First-principles data

- BaGa4Sb2O12 (I4/m): DFT-r2SCAN vibrational contribution to the entropy at 50 K 23 J/(mol K), vibrational contribution to the entropy at 100 K 82 J/(mol K), vibrational contribution to the entropy at 200 K 220 J/(mol K), vibrational contribution to the entropy at 298 K 344 J/(mol K), vibrational contribution to the entropy at 600 K 623 J/(mol K), vibrational contribution to the entropy at 1000 K 853 J/(mol K)
- SrCu2O3 (Cmmm, No. 65): DFT-r2SCAN vibrational contribution to the entropy at 50 K 9.6 J/(mol K), vibrational contribution to the entropy at 100 K 37.8 J/(mol K), vibrational contribution to the entropy at 200 K 95.4 J/(mol K), vibrational contribution to the entropy at 298 K 141.6 J/(mol K), vibrational contribution to the entropy at 600 K 235.8 J/(mol K), vibrational contribution to the entropy at 1000 K 310.2 J/(mol K)
- BaSiTeO6 (P312, No. 149): DFT-r2SCAN vibrational contribution to the entropy at 50 K 13.5 J/(mol K), vibrational contribution to the entropy at 100 K 41.4 J/(mol K), vibrational contribution to the entropy at 200 K 100.8 J/(mol K), vibrational contribution to the entropy at 298 K 154.8 J/(mol K), vibrational contribution to the entropy at 600 K 282.6 J/(mol K), vibrational contribution to the entropy at 1000 K 389.7 J/(mol K)
- eta-Nb3Fe3N: DFT-r2SCAN vibrational contribution to the entropy at 50 K 8.4 J/(mol K), vibrational contribution to the entropy at 100 K 44.8 J/(mol K), vibrational contribution to the entropy at 200 K 120.4 J/(mol K), vibrational contribution to the entropy at 298 K 177.8 J/(mol K), vibrational contribution to the entropy at 600 K 291.2 J/(mol K), vibrational contribution to the entropy at 1000 K 378.0 J/(mol K)
- Zn2InSbO6 (R3, No. 146): DFT-r2SCAN vibrational contribution to the entropy at 50 K 13 J/(mol K), vibrational contribution to the entropy at 100 K 51 J/(mol K), vibrational contribution to the entropy at 200 K 133 J/(mol K), vibrational contribution to the entropy at 298 K 203 J/(mol K), vibrational contribution to the entropy at 600 K 354 J/(mol K), vibrational contribution to the entropy at 1000 K 476 J/(mol K)
- Ca2SeS (P4/mmm): DFT-r2SCAN vibrational contribution to the entropy at 50 K 8.8 J/(mol K), vibrational contribution to the entropy at 100 K 37.6 J/(mol K), vibrational contribution to the entropy at 200 K 90.0 J/(mol K), vibrational contribution to the entropy at 298 K 126.4 J/(mol K), vibrational contribution to the entropy at 600 K 193.6 J/(mol K), vibrational contribution to the entropy at 1000 K 244.0 J/(mol K)
- langasite Ba3Fe3TaSi2O14: r²SCAN+U vibrational contribution to the entropy at 50 K 48 J/(mol K), vibrational contribution to the entropy at 100 K 150 J/(mol K), vibrational contribution to the entropy at 200 K 340 J/(mol K), vibrational contribution to the entropy at 298 K 494 J/(mol K), vibrational contribution to the entropy at 600 K 833 J/(mol K), vibrational contribution to the entropy at 1000 K 1109 J/(mol K)
- La4Ge3 (I-43d, No. 220): DFT-r2SCAN vibrational contribution to the entropy at 50 K 49.0 J/(mol K), vibrational contribution to the entropy at 100 K 130.2 J/(mol K), vibrational contribution to the entropy at 200 K 238.7 J/(mol K), vibrational contribution to the entropy at 298 K 305.9 J/(mol K), vibrational contribution to the entropy at 600 K 426.3 J/(mol K), vibrational contribution to the entropy at 1000 K 515.2 J/(mol K)
- Ag3AuSe2 (I4132, No. 214): DFT-r2SCAN vibrational contribution to the entropy at 50 K 70.8 J/(mol K), vibrational contribution to the entropy at 100 K 147.6 J/(mol K), vibrational contribution to the entropy at 200 K 241.8 J/(mol K), vibrational contribution to the entropy at 298 K 300.0 J/(mol K), vibrational contribution to the entropy at 600 K 403.2 J/(mol K), vibrational contribution to the entropy at 1000 K 479.4 J/(mol K); vs experimental value: standard entropy = 290.8 J/(mol K) (powder, 298.15 K, EMF of solid-state galvanic cells)
- BiNiO3 (R3): r²SCAN+U vibrational contribution to the entropy at 50 K 9.0 J/(mol K), vibrational contribution to the entropy at 100 K 30.0 J/(mol K), vibrational contribution to the entropy at 200 K 74.5 J/(mol K), vibrational contribution to the entropy at 298 K 112.5 J/(mol K), vibrational contribution to the entropy at 600 K 190.5 J/(mol K), vibrational contribution to the entropy at 1000 K 252.0 J/(mol K)
- La3Si2O8Cl (C2/c, No. 15): DFT-r2SCAN vibrational contribution to the entropy at 50 K 28 J/(mol K), vibrational contribution to the entropy at 100 K 90 J/(mol K), vibrational contribution to the entropy at 200 K 207 J/(mol K), vibrational contribution to the entropy at 298 K 301 J/(mol K), vibrational contribution to the entropy at 600 K 504 J/(mol K), vibrational contribution to the entropy at 1000 K 672 J/(mol K)
- La4Pb3 (I-43d, No. 220): DFT-r2SCAN vibrational contribution to the entropy at 50 K 75.6 J/(mol K), vibrational contribution to the entropy at 100 K 170.1 J/(mol K), vibrational contribution to the entropy at 200 K 283.5 J/(mol K), vibrational contribution to the entropy at 298 K 352.1 J/(mol K), vibrational contribution to the entropy at 600 K 473.2 J/(mol K), vibrational contribution to the entropy at 1000 K 562.1 J/(mol K)
- PdP3O9 (P-1): DFT-r2SCAN vibrational contribution to the entropy at 50 K 14 J/(mol K), vibrational contribution to the entropy at 100 K 49 J/(mol K), vibrational contribution to the entropy at 200 K 127 J/(mol K), vibrational contribution to the entropy at 298 K 198 J/(mol K), vibrational contribution to the entropy at 600 K 367 J/(mol K), vibrational contribution to the entropy at 1000 K 515 J/(mol K)
- Mg4TiN4 (P-1): DFT-r2SCAN vibrational contribution to the entropy at 50 K 2.7 J/(mol K), vibrational contribution to the entropy at 100 K 18.9 J/(mol K), vibrational contribution to the entropy at 200 K 76.5 J/(mol K), vibrational contribution to the entropy at 298 K 134.1 J/(mol K), vibrational contribution to the entropy at 600 K 265.5 J/(mol K), vibrational contribution to the entropy at 1000 K 373.5 J/(mol K)
- Mg14CdZnO16 (P4/mmm, No. 123): DFT-r2SCAN vibrational contribution to the entropy at 50 K 10 J/(mol K), vibrational contribution to the entropy at 100 K 64 J/(mol K), vibrational contribution to the entropy at 200 K 275 J/(mol K), vibrational contribution to the entropy at 298 K 490 J/(mol K), vibrational contribution to the entropy at 600 K 970 J/(mol K), vibrational contribution to the entropy at 1000 K 1360 J/(mol K)
- In2CrF6 (P-1, No. 2): r²SCAN+U vibrational contribution to the entropy at 50 K 27.9 J/(mol K), vibrational contribution to the entropy at 100 K 81.0 J/(mol K), vibrational contribution to the entropy at 200 K 179.1 J/(mol K), vibrational contribution to the entropy at 298 K 252.9 J/(mol K), vibrational contribution to the entropy at 600 K 398.7 J/(mol K), vibrational contribution to the entropy at 1000 K 510.3 J/(mol K)
- CaY2O4 (Fd-3m, No. 227): DFT-r2SCAN vibrational contribution to the entropy at 50 K 7.0 J/(mol K), vibrational contribution to the entropy at 100 K 30.8 J/(mol K), vibrational contribution to the entropy at 200 K 91.0 J/(mol K), vibrational contribution to the entropy at 298 K 143.5 J/(mol K), vibrational contribution to the entropy at 600 K 252.7 J/(mol K), vibrational contribution to the entropy at 1000 K 338.8 J/(mol K)
- scheelite-type EuMoO4: DFT-r2SCAN vibrational contribution to the entropy at 50 K 12.6 J/(mol K), vibrational contribution to the entropy at 100 K 42.6 J/(mol K), vibrational contribution to the entropy at 200 K 97.8 J/(mol K), vibrational contribution to the entropy at 298 K 141.0 J/(mol K), vibrational contribution to the entropy at 600 K 231.6 J/(mol K), vibrational contribution to the entropy at 1000 K 304.2 J/(mol K)
- Sr2MnGaO5 (Ima2, No. 46): r²SCAN+U vibrational contribution to the entropy at 50 K 12.6 J/(mol K), vibrational contribution to the entropy at 100 K 51.3 J/(mol K), vibrational contribution to the entropy at 200 K 132.3 J/(mol K), vibrational contribution to the entropy at 298 K 198.9 J/(mol K), vibrational contribution to the entropy at 600 K 337.5 J/(mol K), vibrational contribution to the entropy at 1000 K 448.2 J/(mol K)
- anti-Ruddlesden–Popper Ca4Bi2O: r²SCAN+rVV10 vibrational contribution to the entropy at 50 K 35.7 J/(mol K), vibrational contribution to the entropy at 100 K 96.6 J/(mol K), vibrational contribution to the entropy at 200 K 191.1 J/(mol K), vibrational contribution to the entropy at 298 K 254.1 J/(mol K), vibrational contribution to the entropy at 600 K 372.4 J/(mol K), vibrational contribution to the entropy at 1000 K 460.6 J/(mol K)
- SrSnTeO6 (P312, No. 149): DFT-r2SCAN vibrational contribution to the entropy at 50 K 14.4 J/(mol K), vibrational contribution to the entropy at 100 K 47.7 J/(mol K), vibrational contribution to the entropy at 200 K 116.1 J/(mol K), vibrational contribution to the entropy at 298 K 175.5 J/(mol K), vibrational contribution to the entropy at 600 K 307.8 J/(mol K), vibrational contribution to the entropy at 1000 K 416.7 J/(mol K)
- CsAu3Se2 (P-3m1, No. 164): r²SCAN+rVV10 vibrational contribution to the entropy at 50 K 90.0 J/(mol K), vibrational contribution to the entropy at 100 K 163.8 J/(mol K), vibrational contribution to the entropy at 200 K 255.6 J/(mol K), vibrational contribution to the entropy at 298 K 313.2 J/(mol K), vibrational contribution to the entropy at 600 K 415.8 J/(mol K), vibrational contribution to the entropy at 1000 K 492.0 J/(mol K)
- CoMn3O8 (R-3m, No. 166): r²SCAN+U+rVV10 vibrational contribution to the entropy at 50 K 7 J/(mol K), vibrational contribution to the entropy at 100 K 28 J/(mol K), vibrational contribution to the entropy at 200 K 90 J/(mol K), vibrational contribution to the entropy at 298 K 158 J/(mol K), vibrational contribution to the entropy at 600 K 328 J/(mol K), vibrational contribution to the entropy at 1000 K 470 J/(mol K)
- BaCa2Te3 (P-3m1): r²SCAN+rVV10 vibrational contribution to the entropy at 50 K 42.0 J/(mol K), vibrational contribution to the entropy at 100 K 110.4 J/(mol K), vibrational contribution to the entropy at 200 K 202.2 J/(mol K), vibrational contribution to the entropy at 298 K 259.8 J/(mol K), vibrational contribution to the entropy at 600 K 363.0 J/(mol K), vibrational contribution to the entropy at 1000 K 439.2 J/(mol K)
- Rb3CeAc2S6 (C2/m, No. 12): r²SCAN+rVV10 vibrational contribution to the entropy at 50 K 70 J/(mol K), vibrational contribution to the entropy at 100 K 184 J/(mol K), vibrational contribution to the entropy at 200 K 354 J/(mol K), vibrational contribution to the entropy at 298 K 464 J/(mol K), vibrational contribution to the entropy at 600 K 670 J/(mol K), vibrational contribution to the entropy at 1000 K 821 J/(mol K)
- OsOCl2 (Immm, No. 71): r²SCAN+rVV10 vibrational contribution to the entropy at 50 K 9.6 J/(mol K), vibrational contribution to the entropy at 100 K 28.8 J/(mol K), vibrational contribution to the entropy at 200 K 68.0 J/(mol K), vibrational contribution to the entropy at 298 K 98.8 J/(mol K), vibrational contribution to the entropy at 600 K 161.2 J/(mol K), vibrational contribution to the entropy at 1000 K 210.4 J/(mol K)
- Ba3Sc2WO9 (P-3m1, No. 164): DFT-r2SCAN vibrational contribution to the entropy at 50 K 27 J/(mol K), vibrational contribution to the entropy at 100 K 98 J/(mol K), vibrational contribution to the entropy at 200 K 237 J/(mol K), vibrational contribution to the entropy at 298 K 350 J/(mol K), vibrational contribution to the entropy at 600 K 582 J/(mol K), vibrational contribution to the entropy at 1000 K 765 J/(mol K)
- SrZnSn (P63/mmc, No. 194): DFT-r2SCAN vibrational contribution to the entropy at 50 K 20.4 J/(mol K), vibrational contribution to the entropy at 100 K 54.6 J/(mol K), vibrational contribution to the entropy at 200 K 100.5 J/(mol K), vibrational contribution to the entropy at 298 K 129.3 J/(mol K), vibrational contribution to the entropy at 600 K 180.6 J/(mol K), vibrational contribution to the entropy at 1000 K 218.7 J/(mol K)
- DyFeO3 (Pnma): r²SCAN+U vibrational contribution to the entropy at 50 K 7.0 J/(mol K), vibrational contribution to the entropy at 100 K 25.0 J/(mol K), vibrational contribution to the entropy at 200 K 66.0 J/(mol K), vibrational contribution to the entropy at 298 K 101.5 J/(mol K), vibrational contribution to the entropy at 600 K 178.0 J/(mol K), vibrational contribution to the entropy at 1000 K 239.5 J/(mol K)
- CaAuAl (Pnma): DFT-r2SCAN vibrational contribution to the entropy at 50 K 14.1 J/(mol K), vibrational contribution to the entropy at 100 K 39.6 J/(mol K), vibrational contribution to the entropy at 200 K 80.4 J/(mol K), vibrational contribution to the entropy at 298 K 107.7 J/(mol K), vibrational contribution to the entropy at 600 K 158.4 J/(mol K), vibrational contribution to the entropy at 1000 K 196.2 J/(mol K)
- Li2NiO2 (Immm): r²SCAN+U vibrational contribution to the entropy at 50 K 2.0 J/(mol K), vibrational contribution to the entropy at 100 K 10.5 J/(mol K), vibrational contribution to the entropy at 200 K 40.0 J/(mol K), vibrational contribution to the entropy at 298 K 70.5 J/(mol K), vibrational contribution to the entropy at 600 K 142.5 J/(mol K), vibrational contribution to the entropy at 1000 K 202.5 J/(mol K)
- TlGaTe2 (I4/mcm, No. 140): r²SCAN+rVV10 vibrational contribution to the entropy at 50 K 50.8 J/(mol K), vibrational contribution to the entropy at 100 K 100.4 J/(mol K), vibrational contribution to the entropy at 200 K 162.4 J/(mol K), vibrational contribution to the entropy at 298 K 200.8 J/(mol K), vibrational contribution to the entropy at 600 K 269.6 J/(mol K), vibrational contribution to the entropy at 1000 K 320.4 J/(mol K)